* LaCoGa<sub>3</sub> (space group I4mm): DFT (LDA) ΔH<sub>f</sub> -0.5 eV per atom
* Zn<sub>6</sub>TiO<sub>8</sub> (space group Fm-3m): hybrid DFT (HSE06) ΔH<sub>f</sub> -1.8 eV per atom
* delta-TiH2 (space group Fm-3m): vdW-DF3-opt2 ΔH<sub>f</sub> -0.5 eV per atom [experiment: formation enthalpy = -144 kJ/mol, or -0.497 eV/atom (cubic, 298 K)]
* Cs<sub>2</sub>SbBr<sub>5</sub> (space group Pnma): r²SCAN+rVV10 ΔH<sub>f</sub> -1.4 eV per atom [experiment: Cs2SbBr5 (phase not stated): formation enthalpy = -264.5 kcal/mol (298 K)]
* HgZnSe<sub>2</sub> (space group Ima2): DFT (r2SCAN) ΔH<sub>f</sub> -0.5 eV per atom
* Zr<sub>6</sub>Pd<sub>16</sub>Zn<sub>7</sub> (space group Fm-3m): DFT (r2SCAN) ΔH<sub>f</sub> -0.7 eV per atom
* PaSbO5 (space group C2/c): DFT (r2SCAN) ΔH<sub>f</sub> -2.7 eV per atom
* Zn4S3Te (space group Pmm2): PET-OMat-S (machine-learned potential) (remark: doubtful: it includes the strain energy of another functional's geometry) ΔH<sub>f</sub> -0.5 eV per atom
* La<sub>7</sub>Co<sub>2</sub>In<sub>3</sub> (space group Cmmm): r²SCAN+rVV10 ΔH<sub>f</sub> -0.3 eV per atom
* C<sub>20</sub>H<sub>26</sub>O<sub>16</sub>Zn<sub>2</sub> (space group P-1): r²SCAN+rVV10 ΔH<sub>f</sub> -0.7 eV per atom
* Ba<sub>3</sub>YIn<sub>2</sub>O<sub>6</sub> (space group P-3m1): DFT (r2SCAN) ΔH<sub>f</sub> -2.6 eV per atom
* spinel HgCr<sub>2</sub>S<sub>4</sub>: HSE06+D3 (remark: D3 may have made this false) ΔH<sub>f</sub> -1.0 eV per atom
* Ag<sub>3</sub>Sb (space group Pmmn): PBEsol+D3(BJ) (remark: doubtful: it includes the strain energy of another functional's geometry) ΔH<sub>f</sub> 0.0 eV per atom [experiment: formation enthalpy = 0.841 kJ/mol (extrapolated from 350–500 K, at 298 K, by a solid-state galvanic cell)]
* Cd<sub>4</sub>Si<sub>2</sub>O<sub>7</sub>F<sub>2</sub> (space group P2<sub>1</sub>/c): DFT (r2SCAN) ΔH<sub>f</sub> -2.3 eV per atom
* Ag2CdGeSe3Te (space group Cm): DFT-PBEsol ΔH<sub>f</sub> -0.2 eV per atom
* ErMg<sub>2</sub>ScO<sub>5</sub> (space group P-1), spin-restricted: r²SCAN+U ΔH<sub>f</sub> -3.5 eV per atom